Simulation summary

r²SCAN+rVV10 gives Sc4C2F3 (P-3m1) a bare intraband plasma frequency ħω_p of 2.94 eV, a lowest unscreened intraband plasma energy over electric-field directions of 0.38 eV, a lowest plasmon frequency of 1.28 eV, a width of the transparency window above the plasmon of 0.00 eV, a percentage of solar radiation absorbed by an opaque slab of 69 % and a visible light transmission (VLT) through a 10 nm film of 63 %. r²SCAN predicts that PtPd4MnP (P4/mmm) has a bare intraband plasma frequency ħω_p of 4.51 eV, a lowest unscreened intraband plasma energy over electric-field directions of 4.37 eV, a plasmonic figure of merit −ε′/ε″ at 633 nm of 0.05, a percentage of solar radiation absorbed by an opaque slab of 41 %, a visible light transmission (VLT) through a 10 nm film of 19 % and an energy width ΔE of the hyperbolic window of 0.00 eV. r²SCAN predicts that AlGaPd2Sr (P4/nmm) has a bare intraband plasma frequency ħω_p of 5.01 eV, a lowest unscreened intraband plasma energy over electric-field directions of 3.16 eV, a lowest plasmon frequency of 11.79 eV, a plasmonic figure of merit −ε′/ε″ at 633 nm of 1.3, a percentage of solar radiation absorbed by an opaque slab of 26 % and a visible light transmission (VLT) through a 10 nm film of 39 %. r²SCAN predicts that Sc7Co2S2 (Imm2) has a bare intraband plasma frequency ħω_p of 1.43 eV, a lowest unscreened intraband plasma energy over electric-field directions of 0.93 eV, a lowest plasmon frequency of 10.79 eV, a percentage of solar radiation absorbed by an opaque slab of 49 %, a visible light transmission (VLT) through a 10 nm film of 29 % and an energy width ΔE of the hyperbolic window of 0.00 eV. r²SCAN gives GaRhNi2 (P4/mmm) a bare intraband plasma frequency ħω_p of 5.24 eV, a lowest unscreened intraband plasma energy over electric-field directions of 4.58 eV, a lowest plasmon frequency of 16.81 eV, a plasmonic figure of merit −ε′/ε″ at 633 nm of 0.09, a percentage of solar radiation absorbed by an opaque slab of 36 % and a visible light transmission (VLT) through a 10 nm film of 19 %. r²SCAN+rVV10 gives Sn4Cs3Cl12 (Im-3m) a bare intraband plasma frequency ħω_p of 2.20 eV, a lowest plasmon frequency of 1.08 eV, an onset of interband transitions of 2.57 eV, a width of the transparency window above the plasmon of 1.49 eV, a percentage of solar radiation absorbed by an opaque slab of 79 % and a visible light transmission (VLT) through a 10 nm film of 94 %. r²SCAN gives Ga5PtY (P4/mmm) a bare intraband plasma frequency ħω_p of 6.07 eV, a lowest unscreened intraband plasma energy over electric-field directions of 4.50 eV, a lowest plasmon frequency of 14.19 eV, a plasmonic figure of merit −ε′/ε″ at 633 nm of 0.06, a percentage of solar radiation absorbed by an opaque slab of 36 % and a visible light transmission (VLT) through a 10 nm film of 18 %. r²SCAN predicts that InAuPd2 (Pmma) has a bare intraband plasma frequency ħω_p of 5.70 eV, a lowest unscreened intraband plasma energy over electric-field directions of 4.96 eV, a plasmonic figure of merit −ε′/ε″ at 633 nm of 0.29, a percentage of solar radiation absorbed by an opaque slab of 35 %, a visible light transmission (VLT) through a 10 nm film of 28 % and an energy width ΔE of the hyperbolic window of 0.00 eV. r²SCAN gives Hf4AuC2Bi (P-6m2) a bare intraband plasma frequency ħω_p of 3.96 eV, a lowest unscreened intraband plasma energy over electric-field directions of 2.98 eV, a lowest plasmon frequency of 16.10 eV, a plasmonic figure of merit −ε′/ε″ at 633 nm of 0.17, a percentage of solar radiation absorbed by an opaque slab of 41 % and a visible light transmission (VLT) through a 10 nm film of 29 %. Experimentally, TaSe2 (P63/mmc) has a plasma energy of 0.746 eV (single crystal, along c, polarised reflectivity). r²SCAN+rVV10 predicts that TaSe2 (R-3m) has a bare intraband plasma frequency ħω_p of 4.37 eV, a lowest unscreened intraband plasma energy over electric-field directions of 1.69 eV, a lowest plasmon frequency of 20.70 eV, a plasmonic figure of merit −ε′/ε″ at 633 nm of 0.20 and a percentage of solar radiation absorbed by an opaque slab of 54 %. r²SCAN predicts that Ga3RuCa3Ge2 (P-62m) has a bare intraband plasma frequency ħω_p of 3.44 eV, a lowest unscreened intraband plasma energy over electric-field directions of 2.68 eV, a lowest plasmon frequency of 14.06 eV, a percentage of solar radiation absorbed by an opaque slab of 48 %, a visible light transmission (VLT) through a 10 nm film of 23 % and an energy width ΔE of the hyperbolic window of 0.00 eV. r²SCAN predicts that RhCoSc2 (P4/mmm) has a bare intraband plasma frequency ħω_p of 3.46 eV, a lowest plasmon frequency of 12.28 eV, a plasmonic figure of merit −ε′/ε″ at 633 nm of 0.06, a percentage of solar radiation absorbed by an opaque slab of 45 %, a visible light transmission (VLT) through a 10 nm film of 31 % and an energy width ΔE of the hyperbolic window of 0.00 eV. r²SCAN predicts that NbTa2TiB4 (Pmm2) has a bare intraband plasma frequency ħω_p of 4.01 eV, a lowest unscreened intraband plasma energy over electric-field directions of 3.34 eV, a lowest plasmon frequency of 22.75 eV, a percentage of solar radiation absorbed by an opaque slab of 45 %, a visible light transmission (VLT) through a 10 nm film of 26 % and an energy width ΔE of the hyperbolic window of 0.00 eV. r²SCAN gives FeLuC2 (Amm2) a bare intraband plasma frequency ħω_p of 3.38 eV, a lowest unscreened intraband plasma energy over electric-field directions of 2.58 eV, a lowest plasmon frequency of 17.97 eV, a percentage of solar radiation absorbed by an opaque slab of 57 %, a visible light transmission (VLT) through a 10 nm film of 35 % and an energy width ΔE of the hyperbolic window of 0.00 eV. r²SCAN gives PtPdMo (Pmmn) a bare intraband plasma frequency ħω_p of 5.53 eV, a lowest unscreened intraband plasma energy over electric-field directions of 3.99 eV, a percentage of solar radiation absorbed by an opaque slab of 35 %, a visible light transmission (VLT) through a 10 nm film of 11 %, an energy width ΔE of the hyperbolic window of 0.00 eV and an interband ε_2 averaged over 800–2500 nm of 46. r²SCAN gives Ga2Zn3Ca3 (Cmcm) a bare intraband plasma frequency ħω_p of 3.55 eV, a lowest unscreened intraband plasma energy over electric-field directions of 2.51 eV, a lowest plasmon frequency of 12.40 eV, a plasmonic figure of merit −ε′/ε″ at 633 nm of 0.46, a percentage of solar radiation absorbed by an opaque slab of 38 % and a visible light transmission (VLT) through a 10 nm film of 28 %. r²SCAN predicts that Al3Zn8La3 (Immm) has a bare intraband plasma frequency ħω_p of 3.39 eV, a lowest unscreened intraband plasma energy over electric-field directions of 2.75 eV, a lowest plasmon frequency of 13.00 eV, a plasmonic figure of merit −ε′/ε″ at 633 nm of 0.26, a percentage of solar radiation absorbed by an opaque slab of 36 % and a visible light transmission (VLT) through a 10 nm film of 19 %. r²SCAN predicts that Ta5Ru (C2/m) has a bare intraband plasma frequency ħω_p of 5.96 eV, a lowest unscreened intraband plasma energy over electric-field directions of 5.06 eV, a lowest plasmon frequency of 22.64 eV, a plasmonic figure of merit −ε′/ε″ at 633 nm of 0.03, a percentage of solar radiation absorbed by an opaque slab of 36 % and a visible light transmission (VLT) through a 10 nm film of 16 %. r²SCAN predicts that Mo8Nb2Hf (C2/m) has a bare intraband plasma frequency ħω_p of 6.31 eV, a lowest unscreened intraband plasma energy over electric-field directions of 5.55 eV, a lowest plasmon frequency of 11.01 eV, a plasmonic figure of merit −ε′/ε″ at 633 nm of 0.07, a percentage of solar radiation absorbed by an opaque slab of 33 % and a visible light transmission (VLT) through a 10 nm film of 15 %. r²SCAN+rVV10 gives TaWS4 (Cmm2) a bare intraband plasma frequency ħω_p of 2.15 eV, a lowest unscreened intraband plasma energy over electric-field directions of 0.66 eV, a lowest plasmon frequency of 1.01 eV, a width of the transparency window above the plasmon of 1.24 eV, a percentage of solar radiation absorbed by an opaque slab of 70 % and a visible light transmission (VLT) through a 10 nm film of 66 %. r²SCAN gives Pr5B2C5 (P4/ncc) a bare intraband plasma frequency ħω_p of 2.03 eV, a lowest unscreened intraband plasma energy over electric-field directions of 1.66 eV, a lowest plasmon frequency of 12.64 eV, a percentage of solar radiation absorbed by an opaque slab of 63 %, a visible light transmission (VLT) through a 10 nm film of 47 % and an energy width ΔE of the hyperbolic window of 0.00 eV. r²SCAN predicts that Pt4Rh5Ni (P4/mmm) has a bare intraband plasma frequency ħω_p of 6.28 eV, a lowest unscreened intraband plasma energy over electric-field directions of 5.17 eV, a plasmonic figure of merit −ε′/ε″ at 633 nm of 1.1, a percentage of solar radiation absorbed by an opaque slab of 18 %, a visible light transmission (VLT) through a 10 nm film of 14 % and an energy width ΔE of the hyperbolic window of 0.00 eV. r²SCAN gives YPtZn (Cmcm) a bare intraband plasma frequency ħω_p of 5.01 eV, a lowest unscreened intraband plasma energy over electric-field directions of 3.86 eV, a lowest plasmon frequency of 12.56 eV, a plasmonic figure of merit −ε′/ε″ at 633 nm of 0.42, a percentage of solar radiation absorbed by an opaque slab of 40 % and a visible light transmission (VLT) through a 10 nm film of 37 %. r²SCAN gives La2Mo2Ge2C (C2/m) a bare intraband plasma frequency ħω_p of 2.29 eV, a lowest unscreened intraband plasma energy over electric-field directions of 2.15 eV, a lowest plasmon frequency of 15.50 eV, a percentage of solar radiation absorbed by an opaque slab of 50 %, a visible light transmission (VLT) through a 10 nm film of 24 % and an energy width ΔE of the hyperbolic window of 0.00 eV.